We ran r2SCAN on Sc4C2BiSb (space group P-6m2) and found that its energy above hull is 2 meV/atom, its cohesive energy is 5.35 eV/atom, its states at Fermi level is 0.27 per eV per atom, its unenhanced Sommerfeld coefficient is 5.12 mJ/(mol K²), its density is 6.03 g/cm³ and its formation energy with spin-orbit coupling is -0.819 eV/atom.
We ran r2SCAN+rVV10 on MgAl2Se4 (space group R-3m) and found that its vibrational entropy (50 K) is 23.1 J/(mol K), its vibrational entropy (100 K) is 72.1 J/(mol K), its vibrational entropy (200 K) is 156.1 J/(mol K), its vibrational entropy (298 K) is 216.3 J/(mol K), its vibrational entropy (600 K) is 331.8 J/(mol K) and its vibrational entropy (1000 K) is 420.0 J/(mol K).
We ran r2SCAN on Hf6Al6N (space group Fd-3m) and found that its specific heat at 300 K is 0.238 J/(g K) and its electrons part of heat capacity is 4 J/(mol K).
We ran r2SCAN on La6RhIn3 (space group Pnnm) and found that its energy above hull is 72 meV/atom, its cohesive energy is 4.16 eV/atom, its states at Fermi level is 0.78 per eV per atom, its unenhanced Sommerfeld coefficient is 18.4 mJ/(mol K²) and its density is 6.76 g/cm³.
We ran r2SCAN on Fe2Pt9Au (space group P4/mmm) and found that its energy above hull is 23 meV/atom, its cohesive energy is 5.52 eV/atom, its states at Fermi level is 0.72 per eV per atom, its unenhanced Sommerfeld coefficient is 20.3 mJ/(mol K²), its density is 18.97 g/cm³ and its formation energy with spin-orbit coupling is -0.180 eV/atom.
We ran r2SCAN+rVV10 on melt-quenched amorphous silicon lanthanum aluminum oxynitride (La/(Si+La+Al) = 0.24, Al/(Si+La+Al) = 0.16, N/(N+O) = 0.59) (remark: a learned potential made the glass) and found that its vibrational entropy at 300 K is 1.78 k_B per atom and its zero-point energy is 93.7 meV/atom.
We ran r2SCAN on CoCu2Al8 (space group C2/m) and found that its energy above hull is 108 meV/atom, its cohesive energy is 3.90 eV/atom, its states at Fermi level is 0.24 per eV per atom, its unenhanced Sommerfeld coefficient is 6.2 mJ/(mol K²) and its density is 4.11 g/cm³.
When NdN (space group P6_3mc) is calculated with r2SCAN, harmonic, at constant volume, the harmonic heat capacity at 298 K by r2SCAN is 42.4 J/(mol K). Measurements on NdN (Fm-3m) find a heat capacity of 11.53 cal/(mol K) (293 K).
We ran r2SCAN on Ba2Mg2SnSi (space group P4mm) and found that its energy above hull is 16 meV/atom, its cohesive energy is 3.14 eV/atom, its states at Fermi level is 0.09 per eV per atom, its unenhanced Sommerfeld coefficient is 1.20 mJ/(mol K²), its density is 4.22 g/cm³ and its formation energy with spin-orbit coupling is -0.573 eV/atom.
When ZrPdGa (space group P63/mmc) is calculated with PBEsol+DMFT, the electronic heat capacity coefficient γ is 3.774 mJ/(mol K²).
We ran r2SCAN on CsPbPO4 (space group Pnma) and found that its vibrational entropy (50 K) is 38.5 J/(mol K), its vibrational entropy (100 K) is 84.7 J/(mol K), its vibrational entropy (200 K) is 151.2 J/(mol K), its vibrational entropy (298 K) is 199.5 J/(mol K), its vibrational entropy (600 K) is 300.3 J/(mol K) and its vibrational entropy (1000 K) is 383.6 J/(mol K).
We ran r2SCAN on Y4Ni3Ge12 (space group Pmm2) and found that its energy above hull is 13 meV/atom, its cohesive energy is 4.63 eV/atom, its states at Fermi level is 0.26 per eV per atom, its unenhanced Sommerfeld coefficient is 11.6 mJ/(mol K²) and its density is 6.64 g/cm³.
We ran PBEsol+DMFT on Zr2TiCu2In3 (space group Amm2) and found that its electronic heat capacity coefficient γ is 21.416 mJ/(mol K²).
We ran PBEsol+DMFT on VCo2Ga (space group Fm-3m) and found that its electronic heat capacity coefficient γ is 39.148 mJ/(mol K²).
We ran PBEsol+DMFT on NbP2 (space group P-1) and found that its electronic heat capacity coefficient γ is 0.264 mJ/(mol K²).
We ran PBEsol+DMFT on TiIrSi (space group Pnma) (+0.5% uniaxial strain along [001]) and found that its electronic heat capacity coefficient γ is 6.819 mJ/(mol K²).
We ran PBEsol+DMFT on CoPt4 (space group I4/mmm) and found that its electronic heat capacity coefficient γ is 59.60 mJ/(mol K²).
We ran r2SCAN on Gd2Sn2O7 (space group Fd-3m) and found that its vibrational entropy (50 K) is 16 J/(mol K), its vibrational entropy (100 K) is 60 J/(mol K), its vibrational entropy (200 K) is 153 J/(mol K), its vibrational entropy (298 K) is 230 J/(mol K), its vibrational entropy (600 K) is 397 J/(mol K) and its vibrational entropy (1000 K) is 531 J/(mol K). Experimentally, it has a standard entropy of 260.1 J/(mol K) (powder, 298.15 K, relaxation and adiabatic calorimetry).
When NbSbO4 (space group Pc) is calculated with a learned potential, harmonic, on a structure that the potential relaxed and DFT didn't, the ratio of the lowest phonon gap's upper edge to its lower (1 if there is no gap) by a learned potential is 1.05, the zero-point energy by a learned potential is 64.3 meV per atom and the vibrational entropy at 298 K by a learned potential is 125.4 J/(mol K).
When InGa2P3 (space group Imm2) is calculated with PBEsol, the lowest optical phonon at the zone centre (negative if imaginary) is 76.29 cm⁻¹, the mean linear thermal expansion coefficient at 300 K is 4.905 10⁻⁶/K, the mean Grüneisen parameter at 300 K is 0.678, the heat capacity at constant pressure at 300 K is 133.08 J/(mol K) and the entropy at 298.15 K is 170.22 J/(mol K).
When Bi2O2Se (space group I4/mmm) (at 2.5 GPa) is calculated with r2SCAN, the lowest optical phonon at the zone centre (negative if imaginary) is 47.77 cm⁻¹, the mean linear thermal expansion coefficient at 300 K is 15.16 10⁻⁶/K, the thermal expansion coefficient across the c axis at 300 K is 13.85 10⁻⁶/K, the thermal expansion coefficient along the c axis at 300 K is 17.77 10⁻⁶/K, the mean Grüneisen parameter at 300 K is 2.160 and the heat capacity at constant pressure at 300 K is 114.70 J/(mol K). Experimentally, Bi2O2Se (I4/mmm) at ambient pressure has a linear thermal expansion coefficient of 28.2 10⁻⁶/K (along c, 298 to 398 K, X-ray diffraction).
When Y2NiZn3 (space group Pmm2) is calculated with PBEsol+DMFT, the electronic heat capacity coefficient γ is 11.088 mJ/(mol K²).
When Bi2Ru2O7 (space group Fd-3m) is calculated with r2SCAN, the cohesive energy is 4.59 eV/atom, the states at Fermi level is 0.24 per eV per atom, the unenhanced Sommerfeld coefficient is 6.2 mJ/(mol K²), the density is 8.82 g/cm³ and the formation energy with spin-orbit coupling is -1.143 eV/atom.
We ran r2SCAN on Gd2Si2O7 (space group P21/c) and found that its vibrational entropy (50 K) is 16 J/(mol K), its vibrational entropy (100 K) is 55 J/(mol K), its vibrational entropy (200 K) is 135 J/(mol K), its vibrational entropy (298 K) is 204 J/(mol K), its vibrational entropy (600 K) is 356 J/(mol K) and its vibrational entropy (1000 K) is 486 J/(mol K).
We ran r2SCAN on Ti4C3N (space group Pm-3m) and found that its energy above hull is 0.0 meV/atom, its cohesive energy is 7.05 eV/atom, its states at Fermi level is 0.21 per eV per atom, its unenhanced Sommerfeld coefficient is 4.00 mJ/(mol K²) and its density is 5.04 g/cm³.
When ordered K1.5Na0.5ThO3 (space group C2/c) is calculated with r2SCAN, the vibrational entropy (50 K) is 16.8 J/(mol K), the vibrational entropy (100 K) is 53.4 J/(mol K), the vibrational entropy (200 K) is 121.2 J/(mol K), the vibrational entropy (298 K) is 171.0 J/(mol K), the vibrational entropy (600 K) is 268.8 J/(mol K) and the vibrational entropy (1000 K) is 343.8 J/(mol K).
When CrNi15Sb4 (space group P4/mmm) is calculated with r2SCAN, the energy above hull is 38 meV/atom, the cohesive energy is 4.24 eV/atom, the states at Fermi level is 0.75 per eV per atom, the unenhanced Sommerfeld coefficient is 35.2 mJ/(mol K²), the density is 9.61 g/cm³ and the formation energy with spin-orbit coupling is -0.062 eV/atom.
We ran PBEsol+DMFT on a (110)-oriented Co4Pt surface (space group I4/m) (4.0 Å film) and found that its electronic heat capacity coefficient γ is 189.70 mJ/(mol K²).
We ran PBEsol+DMFT on Hf2RuN (space group Immm) and found that its electronic heat capacity coefficient γ is 7.864 mJ/(mol K²).
We ran r2SCAN on YAu2Zn4 (space group P4_2/mnm) and found that its energy above hull is 19 meV/atom, its cohesive energy is 2.86 eV/atom, its states at Fermi level is 0.32 per eV per atom, its unenhanced Sommerfeld coefficient is 5.18 mJ/(mol K²), its density is 10.04 g/cm³ and its formation energy with spin-orbit coupling is -0.473 eV/atom.
When MgInRhO4 (space group P4_122) is calculated with r2SCAN, the isochoric heat capacity (50 K) is 14.7 J/(mol K), the isochoric heat capacity (100 K) is 44.8 J/(mol K), the isochoric heat capacity (200 K) is 99.4 J/(mol K), the isochoric heat capacity (298 K) is 130.2 J/(mol K), the isochoric heat capacity (600 K) is 161.0 J/(mol K) and the isochoric heat capacity (1000 K) is 169.4 J/(mol K).
We ran r2SCAN on Ti3Pt3Zn2 (space group Immm) and found that its energy above hull is 57 meV/atom, its cohesive energy is 5.04 eV/atom, its states at Fermi level is 0.41 per eV per atom, its unenhanced Sommerfeld coefficient is 7.68 mJ/(mol K²), its density is 11.97 g/cm³ and its formation energy with spin-orbit coupling is -0.778 eV/atom.